Fe₂Ni₂Pd₂Pt (C2/m, monoclinic) was studied in r²SCAN, where its main component V_zz of the EFG tensor at Fe equals -1.22 ×10²¹ V/m², its electric field gradient asymmetry η at the iron nucleus equals 0.76, its main component V_zz of the EFG tensor at Ni equals -3.86 ×10²¹ V/m², its electric field gradient asymmetry η at the nickel nucleus equals 0.09, its abs(C_Q) for Ni equals 15.1 MHz and its highest Ni NQR frequency equals 7.57 MHz.

Within r²SCAN, La₃MnFeS₇ (P6₃, hexagonal) (at T = 300 K) is found to have a frequency at 50% cumulative lattice thermal conductivity of 35 cm⁻¹ and a frequency at 90% cumulative lattice thermal conductivity of 93 cm⁻¹.

A vacant Cu site (VCu) in CuScSb₂S₅ (Cmc2₁, orthorhombic) (under the most favorable growth conditions for the defect) was studied in r2SCAN+rVV10 with HSE06 band edges, where its E_form (E_F at midgap) equals 0.56 eV.

Within GGA-PBEsol, a (0001) film of Co3Pd (about 8 Å thick, with Cu for the outermost Pd) is found to have a near-Fermi-level density of states (DOS, window half-width ≈ 0.2 eV) of 0.787 states/eV per atom, a spin polarization near the Fermi level of -55.80 % and a highest spin magnetic moment among all atomic sites of 1.844 μ_B.

Within r²SCAN, F substituting for O in KLaTa2O6 (Fm-3m) (8.33% F) is found to have a unit cell dimension a of 8.099 Å, an avg. dopant–NN distance (2 neighbors) of 2.152 Å and a relative change in volume per atom of 1.819 %.

Within HSE06+SOC, hole carriers in GaAl₇O₁₂ (R-3, rhombohedral) is found to have a Seebeck coefficient α for a doping density of 1e+18/cm³ at 900 K of 840 μV K⁻¹, a Seebeck coefficient α for a doping density of 1e+19/cm³ at 900 K of 642 μV K⁻¹, a Seebeck coefficient α for a doping density of 1e+20/cm³ at 900 K of 444 μV K⁻¹ and a Seebeck coefficient α for a doping density of 1e+21/cm³ at 900 K of 246 μV K⁻¹.

Within r²SCAN, PdAlIrO₆ (P-31c, trigonal) is found to have a main component V_zz of the EFG tensor at Al of 0.16 ×10²¹ V/m², an electric field gradient asymmetry η at the aluminum nucleus of 0.00, an abs(C_Q) for Al of 0.569 MHz, a highest Al NQR frequency of 0.171 MHz, a main component V_zz of the EFG tensor at O of 10.6 ×10²¹ V/m² and an electric field gradient asymmetry η at the oxygen nucleus of 0.79.

Within r²SCAN, Y₂ZrPd₃Al₃ (Amm2, orthorhombic) is found to have a small-sphere absorption in water over the 400–700 nm range of 16 μm²/μm³ and a small-sphere absorption in water over the 700–1350 nm range of 5.7 μm²/μm³.

In experiments on unstrained UCdO4 (Cmmm), the volume is 14.09 Å³/atom (diffraction). Within PBEsol+D3(BJ), rhombohedral UCdO₄ ((0001)-plane biaxial strain: +4.5%) is found to have a V/N of 12.5 A^3/atom.

Within GGA-PBEsol, Lu₂In₂GaN₅ (R-3m, rhombohedral) (remark: doubtful) is found to have a static dielectric constant of 43.7.

the PdGe₂ (1 0 0) surface (Fm-3m, cubic) (terminated by Pd over 2 Ge) was studied in r²SCAN, where its vacuum work function equals 4.22 eV.

Cs₂CdGeS₃O (P1, triclinic) was studied in GGA-PBEsol, where its effective mass of electrons equals 0.40 m₀.

Within r2SCAN+U, Cs2LiPuI5 (Cmc21) is found to have a calculated minimum direct energy gap of 0.53 eV and a calculated band gap in the presence of spin-orbit coupling of 0.24 eV.

La₂Al₃Ge (R-3m, rhombohedral) was studied in r²SCAN, where its main component V_zz of the EFG tensor at La equals 1.73 ×10²¹ V/m², its electric field gradient asymmetry η at the lanthanum nucleus equals 0.00, its abs(C_Q) for La equals 8.63 MHz, its highest La NQR frequency equals 1.85 MHz, its main component V_zz of the EFG tensor at Al equals 2.20 ×10²¹ V/m² and its electric field gradient asymmetry η at the aluminum nucleus equals 0.77.

The (10-10) surface of WCr2 (P63/mmc) (12.4 Å film) was studied in HSE, where its near-Fermi-level density of states (DOS, window half-width ≈ 0.2 eV) equals 0.615 states/eV per atom.

CoTi₂O₂(PO₄)₂ (P2₁/c, monoclinic) was studied in r2SCAN+U, where its elastic constant C46 equals 6.3 GPa.

Within r²SCAN, ScZnGa (P6₃mc, hexagonal) is found to have a hyperbolic window width of 0.02 eV and a mean imaginary part of the interband dielectric function from 800 to 2500 nm of 24.

PdSnBi (F-43m) was studied in r2SCAN+rVV10, where its Re ε_r at 633 nm wavelength equals -8.6 and its Im(ε) at 633 nm equals 17.

BaAg₂SiSe₂S₂ (Fmm2, orthorhombic) was studied in r2SCAN+rVV10 shifted to the HSE06 gap, where its static index of refraction (electronic only) equals 2.46, its ε_∞ equals 6.06, its index of refraction n for 589 nm light equals 2.62, its birefringence Δn at long wavelengths equals 0.179, its birefringence (λ = 589 nm) equals 0.215 and its E_onset (direct absorption, α = 1/μm) equals 2.85 eV.

Cd₂Sn₂AsP₃ (C2, monoclinic) was studied in Boltzmann equation in r2SCAN, where its fractional contribution of intermode tunnelling to κ_ph at T = 300 K from the phonon Boltzmann equation in r2SCAN equals 0.42 %, its ratio of maximum to minimum directional lattice thermal conductivity at 300 K from the Boltzmann transport equation with the r2SCAN functional equals 1.15, its lowest principal lattice thermal conductivity at 300 K from the phonon Boltzmann equation with r2SCAN force constants equals 11.35 W/(m·K), its average frequency-normalised phonon linewidth at 300 K (Boltzmann transport, r2SCAN) equals 0.89 % and its average lattice thermal conductivity at 300 K (r2SCAN) equals 12.3 W/(m·K).

Cd₃ZnS₃Te (P3m1, trigonal) ((0001)-plane biaxial strain: -1.5%) was studied in LDA, where its V/N equals 24.5 A^3/atom.

Ba₂AgAuO₄ (P4/mmm, tetragonal) was studied in LDA, where its near-Fermi-level density of states (DOS, window half-width ≈ 0.4 eV) equals 0.644 states/eV per atom.

Ni₅Ge (C2/m, monoclinic) was studied in r²SCAN, where its shear modulus μ equals 82.0 GPa, its Young's modulus equals 218 GPa, its Poisson coefficient equals 0.33, its mass density equals 9.33 g/cc, its bulk modulus B equals 211 GPa and its A^U equals 1.1.

Cu₆TiMoSe₈ (P-42m, tetragonal) was studied in r²SCAN, where its magnetization M equals 0.00 μB/atom.